{"formula": "Th3O2N2F2", "sg": "P-3m1", "xc": "vdW-DF3-opt2", "calculated electronic band gap [eV]": 2.36}
{"formula": "V4MoC5", "sg": "I4/m", "xc": "r2SCAN", "net spin moment [μB per atom]": 0.00}
{"formula": "cubic rubidium lead fluoride", "xc": "HSE06", "calculated min. direct gap [eV]": 3.87}
{"formula": "PtAu5Cd", "sg": "Cm", "case": "(112) surface plane", "xc": "RPBE", "RPBE adsorption energy of H [eV]": -0.37}
{"formula": "Ba2TbO3I", "sg": "P4/nmm", "xc": "r2SCAN+rVV10", "ρ [g/cm3]": 6.34, "decomposition energy ΔEd (compound minus competing phases) [meV/atom]": 24}
{"formula": "cubic BAs", "sg": "F-43m", "case": "-1.6% biaxial strain in the (111) plane", "xc": "optB88-vdW", "CBM effective mass [mₑ]": 0.31}
{"formula": "LiAlSeBr2", "sg": "C2221", "xc": "G0W0 from r2SCAN", "offset of the lowest direct bandgap above the fundamental bandgap in one-shot GW before excitonic corrections [eV]": 0.04}
{"formula": "LiMnSi2O6", "sg": "Cmce", "xc": "r2SCAN+U+rVV10", "ρ [g/cm3]": 3.33, "decomposition energy ΔEd (compound minus competing phases) [meV/atom]": 49}
{"formula": "Bi12ThO20", "sg": "I23", "xc": "r2SCAN, averaged at 300 K", "average effective mass of holes [mₑ]": 1.62}
{"formula": "NiVCl6", "sg": "R3", "xc": "r2SCAN+U", "ρ [g/cm3]": 2.80, "decomposition energy ΔEd (compound minus competing phases) [meV/atom]": 18}
{"formula": "NaMgH3", "sg": "Pm-3m", "xc": "HSE06", "calculated min. direct gap [eV]": 6.17}
{"formula": "Bi2Ge3Te6", "sg": "R-3m", "case": "compare: mixture", "xc": "PBEsol", "Eg (PBEsol) [eV]": 0.42, "experiment": "band gap 0.24 eV (0 K)"}
{"formula": "AgInSiTe4", "sg": "I-4", "xc": "HSE06+D3", "calculated electronic band gap [eV]": 1.79}
{"formula": "WC-type tantalum monocarbide", "case": "(11-20) surface plane, 6.0 Å film", "xc": "PBE", "electronic DOS in a window of about ±0.2 eV centered on the Fermi energy [states/eV per atom]": 0.485}
{"formula": "Ba2IrTaSe6", "sg": "R-3", "xc": "r2SCAN+rVV10", "B0 [GPa]": 81}
{"formula": "Mg3Ga4S9", "sg": "P-3m1", "xc": "r2SCAN+rVV10", "V/N [Å³ per atom]": 20.2}
{"formula": "CuPt5O8", "sg": "P-4m2", "xc": "r2SCAN", "V/N [Å³ per atom]": 12.2}
{"formula": "Tc5ZnGa3Si6", "sg": "P1", "xc": "r2SCAN", "remark": "without LO-TO splitting", "ω_max(Γ) [cm⁻¹]": 442}
{"formula": "MoTe2 doped to 10^19.5 cm⁻³ with niobium and grown at 650 °C with the anion chemical potential a fraction 0.3 of the way from the anion-poor to the anion-rich limit", "xc": "HSE06 defect energies in mass action", "log₁₀ of the hole density in cm⁻³": 18.93, "thermodynamic supersaturation [eV]": -0.545}
{"formula": "RuCoB2", "sg": "P21/m", "xc": "MACE-MPA-0 (machine-learned potential)", "remark": "doubtful: it relaxed to a cell whose proportions differ from the given one's by over 8%", "shear modulus (VRH average) [GPa]": 97.98, "E_VRH [GPa]": 264.7, "Poisson's ratio (Voigt–Reuss–Hill average)": 0.351, "longitudinal sound speed in the polycrystalline material [km s⁻¹]": 7.085, "speed of sound (shear waves, polycrystal) [km s⁻¹]": 3.396, "θD^el [K]": 549.1}
{"formula": "Li3VO4", "sg": "I-42m", "xc": "G0W0 from r2SCAN (without spin-orbit coupling, for such light atoms)", "calculated minimum direct band gap (G0W0+SOC) [eV]": 7.00, "calculated energy difference between the lowest direct and fundamental quasiparticle gaps (G₀W₀ including spin–orbit coupling) [eV]": 0.09}
{"formula": "antifluorite sodium sulphide", "sg": "Fm-3m", "case": "at 2 GPa", "xc": "GLLB-SC", "CBM effective mass [mₑ]": 0.37}
{"formula": "Sb2Se3 (antimony triselenide)", "case": "nanosheet", "xc": "PBEsol", "conduction band minimum below the vacuum level [eV]": 4.79}
{"formula": "GaPO4 (gallium orthophosphate)", "sg": "Cmcm", "xc": "PBE", "ρ [g/cm3]": 4.22, "decomposition energy ΔEd (compound minus competing phases) [meV/atom]": 78, "E_coh [eV atom⁻¹]": 5.13, "experiment": "GaPO4 (trigonal (quartz form), P3121): density 3.54 g/cm³ (X-ray density)"}
{"formula": "PdNb2Se6", "sg": "C2/m", "xc": "HSE06", "calculated electronic band gap [eV]": 0.00}
{"formula": "delafossite copper gallium oxide", "sg": "R-3m", "case": "+1.2% uniaxial strain along [0001]", "xc": "LDA", "V/N [Å³ per atom]": 10.8, "experiment": "unstrained CuGaO2 (R-3m): volume 11.32 Å³/atom (diffraction)"}
{"formula": "Fe2OI4", "sg": "C2/m", "xc": "r2SCAN+rVV10", "ρ [g/cm3]": 4.29, "decomposition energy ΔEd (compound minus competing phases) [meV/atom]": 74, "E_coh [eV atom⁻¹]": 3.20}
{"formula": "InP (indium(III) phosphide)", "case": "thin (110)-oriented layer, about 8 Å thick, with Sb for the outermost P", "xc": "PBE+D3", "VBM depth below vacuum [eV]": 4.24}
{"formula": "Tl2AgNiF5", "sg": "P4/mmm", "xc": "r2SCAN+U", "ρ [g/cm3]": 7.59, "decomposition energy ΔEd (compound minus competing phases) [meV/atom]": 35}
{"formula": "MgSnSSe", "sg": "R3m", "case": "(11-20) surface plane, 7.8 Å film", "xc": "LDA", "average nearest-neighbor distance ⟨dNN⟩ [Å]": 2.513, "vertical distance between the film's topmost and bottommost nuclei [Å]": 6.475, "separation of the closest pair of atoms [Å]": 2.438}
{"formula": "BaSrO2", "sg": "P4/mmm", "xc": "rigid-ion Morse (force field)", "min. optical phonon freq. at Γ (imag. as negative) [cm⁻¹]": 77.79}
{"formula": "Hf2GeN4", "sg": "Fd-3m", "xc": "r2SCAN", "net spin moment [μB per atom]": 0.00}